Rb3(B12H12)I (R-3m, no. 166) | r2SCAN | calculated minimum direct energy gap: 5.22 eV | calculated band gap including spin-orbit coupling: 4.96 eV
Na2Mg2O3 (P21/c) | HSE06 | calculated minimum direct energy gap: 4.23 eV | calculated band gap including spin-orbit coupling: 4.22 eV
SrSnOSe (Pnma) | HSE06 | calculated minimum direct energy gap: 2.04 eV | calculated band gap including spin-orbit coupling: 1.99 eV | calculated min. direct gap (incl. SOC): 1.99 eV
Mg2SnSiAs4 (I-4) | r2SCAN+rVV10 | calculated minimum direct energy gap: 1.59 eV | calculated band gap including spin-orbit coupling: 1.53 eV
(NH4)(N3) (Pmna, no. 53) | HSE06 | calculated minimum direct energy gap: 5.69 eV | calculated band gap including spin-orbit coupling: 5.53 eV
CsRb3Au4 (R-3m, no. 166) | HSE06 | calculated minimum direct energy gap: 1.80 eV | calculated band gap including spin-orbit coupling: 0.52 eV | calculated min. direct gap (incl. SOC): 1.37 eV
Ba2Mn2OSe2F2 (I4/mmm, no. 139) | HSE06 | calculated minimum direct energy gap: 3.15 eV
BePd2S3 (P-4m2, no. 115) | HSE06 | calculated minimum direct energy gap: 1.39 eV
Pb2CrO4(TeO3) (P21/c) | HSE06 | calculated minimum direct energy gap: 3.26 eV | calculated band gap including spin-orbit coupling: 3.20 eV | calculated min. direct gap (incl. SOC): 3.23 eV
Sr6TeSe5 (C2/m, no. 12) | HSE06 | calculated minimum direct energy gap: 3.36 eV | calculated band gap including spin-orbit coupling: 2.70 eV | calculated min. direct gap (incl. SOC): 3.21 eV
Bi4Si3O12 (I-43d, no. 220) | GW (G₀W₀@r2SCAN) | calculated minimum direct energy gap: 6.23 eV | spectral weight of the quasiparticle peak at the VBM: 0.79 | QP weight at the CBM: 0.83 | calculated band gap including spin-orbit coupling: 5.55 eV | calculated min. direct gap (incl. SOC): 5.62 eV; vs expt.: optical gap = 4.35 eV (single crystal, transmission cut-off wavelength)
CaCuAs (P63/mmc, no. 194) | r2SCAN | calculated minimum direct energy gap: 0.91 eV
BaSn3O4 (P-62c, no. 190) | HSE06 | calculated minimum direct energy gap: 2.57 eV | calculated band gap including spin-orbit coupling: 2.56 eV | calculated min. direct gap (incl. SOC): 2.56 eV
Ba6W2ON6 (R-3, no. 148) | HSE06 | calculated minimum direct energy gap: 1.78 eV | calculated band gap including spin-orbit coupling: 1.56 eV | calculated min. direct gap (incl. SOC): 1.78 eV
Li2NiO3 (C2/m, no. 12) | HSE06 | calculated minimum direct energy gap: 3.17 eV | calculated band gap including spin-orbit coupling: 2.88 eV
MgNiSiO4 (Pnma) | HSE06 | calculated minimum direct energy gap: 5.66 eV
Ga2Si2O7 (C2/c, no. 15) | r2SCAN | calculated minimum direct energy gap: 4.76 eV
Ba4O3(O2) (R-3m, no. 166) | HSE06 | calculated minimum direct energy gap: 3.71 eV
Ba2GaNbO6 (R-3m, no. 166) | r2SCAN | calculated minimum direct energy gap: 3.58 eV
Ni(VO)2(PO4)2 (P21/c, no. 14) | HSE06 | calculated minimum direct energy gap: 3.40 eV
CsPaWO6 (Imma) | HSE06 | calculated minimum direct energy gap: 3.41 eV | calculated band gap including spin-orbit coupling: 3.16 eV | calculated min. direct gap (incl. SOC): 3.16 eV
CsAgF4 (I4/mcm, no. 140) | r2SCAN | calculated minimum direct energy gap: 2.44 eV
La2Cu2O5 (Pbam, no. 55) | r2SCAN+U | calculated minimum direct energy gap: 1.79 eV
Cs2PuI4Br2 (C2/m, no. 12) | r2SCAN+rVV10 | calculated minimum direct energy gap: 0.76 eV | calculated band gap including spin-orbit coupling: 0.84 eV